Simulation summary

tetragonal CuCrO₄ in I-4, #82 | r2SCAN | ΔHf: -1.39 eV per atom
In, (001) thin film, thickness of about 11 Å, with substitution of the outermost In by Sn | PBEsol | WF: 4.17 eV
molybdenite (MoS₂) in P6₃/mmc, #194, Fe substitutional on Mo, 1/8 substitution | PBE | net μ_spin per cell: 2.001 μB | maximum atom-resolved spin moment: 1.769 μB
orthorhombic Na₂NpO₄ in Cmmm, #65 | r2SCAN | cell volume per atom: 15.9 Å³/atom
PdAu3 in I4/mmm | r2SCAN | ΔHf: -0.09 eV per atom [observed: PdAu3 (alloy, Fm-3m): formation enthalpy -32 kJ/mol (298 K, direct reaction calorimetry)]
orthorhombic CsHgI₂Br in Pmm2, #25 | r²SCAN+rVV10 | net magnetic moment μ: 0.00 μB/atom
CsNaO in R-3m | r²SCAN+rVV10 | cell volume per atom: 22.5 Å³/atom
tetragonal CsSnIBr₂ in P4/mbm, #127 | r²SCAN+rVV10 | net magnetic moment μ: 0.00 μB/atom
rhombohedral CuFeF₆ in R-3, #148 | r²SCAN+U | volumetric mass density: 4.07 g cm⁻³ | energy relative to competing phases: -15 meV per atom
tetragonal RhTaO₄ in I4₁md, #109 | PBE | volumetric mass density: 8.39 g cm⁻³ | energy relative to competing phases: 22 meV per atom | E_coh per atom: 6.33 eV per atom
cubic K₃Bi, at 1.5 GPa | PBEsol | lowest zone-centre optic mode frequency (negative when imaginary): 67.36 1/cm
trigonal WMo₅N₆ in P-3m1, #164 | PBE | unit-cell edge length a: 2.854 Å | c lattice constant: 17.13 Å | volumetric mass density: 10.28 g cm⁻³ | average nearest-neighbor distance: 2.174 Å
cubic Li in Im-3m, #229 | PBEsol (remark: doubtful) | mean linear thermal expansivity at 300 K: 34.64 ppm/°C | Grüneisen γ(300 K): 0.765 [observed: linear thermal expansion coefficient 45.7 10⁻⁶/K (polycrystal, 270 K), Grüneisen parameter 0.81]
monoclinic Ti₂SnO₆ in C2/c, #15 | r2SCAN | ΔHf: -2.82 eV per atom
BiMnOsO6 in P312 | r²SCAN+U | ΔHf: -1.50 eV per atom
orthorhombic IrAs in P2₁2₁2₁, #19, without spin polarization | r2SCAN | volumetric mass density: 13.77 g cm⁻³ | E_coh per atom: 5.19 eV per atom | Fermi-level density of states: 0.359 per eV per atom